Calculations on C substituting for N (site 2 of 8) in Hf3Zr4TiN8 in P3m1 (4.17% C) with r2SCAN yield a lattice parameter a of 3.146 angstrom, a unit cell dimension c of 21.70 angstrom, a mean distance between the dopant and its 6 nearest neighbours of 2.269 angstrom and a relative change in mean atomic volume of 0.331 %. Experiment gives RbFeSe2 (C2/c) a = 7.476, b = 12.1, c = 5.666 Å (295 K, powder X-ray diffraction, on the paper's own axes). With HSE06, we obtain for monoclinic RbFeSe$_{2}$ in C2/c a lattice parameter a of 7.641 angstrom, a cell length b of 12.33 angstrom, a unit cell dimension c of 5.825 angstrom, a calculated density of 3.925 g/cc, a mean distance to the closest neighbouring atom of 2.693 angstrom and a cell angle beta (conventional cell) of 112.6 °. Experimentally, Li (Im-3m) has a = 3.49 Å (bcc). Calculations on cubic Li in Im-3m with LAK yield a lattice parameter a of 3.471 angstrom. With r2SCAN, we obtain for RuB in Immm a lattice parameter a of 2.917 angstrom, a cell length b of 4.933 angstrom, a unit cell dimension c of 5.701 angstrom, a calculated density of 9.059 g/cc, a mean distance to the closest neighbouring atom of 1.966 angstrom and a minimum distance between any two atoms of 1.807 angstrom.